Ca₂LaAu₂ in #11 | r²SCAN | reflectivity (450 nm) 48 % | reflectivity (550 nm) 58 % | reflectivity (633 nm) 62 % | reflectivity (650 nm) 62 %
InAlAs (In fraction 0.6875)/InGaAs (In fraction 0.6875) heterostructure (substrate: In₀.₆₈₇₅Ga₀.₃₁₂₅As(001)) | HSE06 + spin-orbit coupling | conduction band offset ΔE_c (positive if lower in In₀.₆₈₇₅Al₀.₃₁₂₅As) -0.377 eV | valence band offset ΔE_v (positive if lower in In₀.₆₈₇₅Ga₀.₃₁₂₅As) -0.148 eV | calculated band gap E_g of In₀.₆₈₇₅Al₀.₃₁₂₅As 0.982 eV | calculated band gap E_g of In₀.₆₈₇₅Ga₀.₃₁₂₅As 0.457 eV
La₂PtCuSn₄ in #38 | r²SCAN | V_zz(Cu) 0.85 ×10²¹ V/m² | Cu quadrupolar coupling magnitude 4.54 MHz | frequency of the uppermost Cu NQR line 2.27 MHz
La₂Ir₃CuAl₄ in #115 | r²SCAN | density of states N(E) averaged over approximately E_F ± 0.2 eV 0.688 states/eV per atom
K₂MoBrCl₆ in #1 | r2SCAN+U+rVV10 | hole mass 21° off [10−1] 1.4 m_e | hole mass 11° off [101] 2.8 m_e | hole effective mass m_h* at 10° from the b* axis 12 m_e
SrZr4(PO4)6 in R-3, Li on Sr's site | r2SCAN with HSE06 band edges (remark: further charges may be stable) | (0/-) defect level above the top of the valence band 1.38 eV | (0/-) defect level below the bottom of the conduction band 5.03 eV
Mn2Co in P-3m1 | PBEsol (remark: doubtful) | elastic stiffness c13 101.8 GPa | elastic stiffness c33 363.6 GPa | elastic stiffness c44 91.51 GPa | maximum local spin moment 2.659 μ_B | Poisson's ratio (Hill) 0.274 | polycrystalline P-wave velocity 6.234 km s⁻¹
BeCu₂GeS₄ in #82, (001) in-plane biaxial strain of -0.5% | HSE06 | E_onset (α = 10 μm⁻¹) 3.140 eV | 589 nm reflectivity 20.54 % | index of refraction at 589 nm 2.658 | imaginary refractive index (589 nm) 0.000 | index of refraction at 193 nm 2.910 | imaginary refractive index (193 nm) 1.365
Cs₂HgPo in #225 | r2SCAN+rVV10 shifted to the HSE06 gap | direct-transition absorption coefficient α(589 nm) 0.00 per μm | ideal solar cell efficiency for a 0.5 μm thick absorber with direct absorption only 11.6 %
BaCuMg₂S₄ in #63 | r²SCAN | CIELAB lightness 39 | CIELAB a* 7 | CIE 1976 b* coordinate -9 | C* (CIELAB color) 11
Ti0.95Hf0.05O2 in Pbca, random alloy | r²SCAN | mixing energy per atom (ΔE_mix) 3.9 meV atom⁻¹ | interaction parameter Ω 0.247 eV per shared site | density 4.41 g/cm3 | excess volume relative to Vegard's law 0.0 %
Zn2PN3 in Cmc21 | r2SCANh | unit-cell edge length a 9.322 Å | lattice parameter b 5.441 Å | lattice parameter c 4.915 Å; vs measured: a = 9.418, b = 5.44, c = 4.948 Å (powder X-ray diffraction, on the paper's own axes)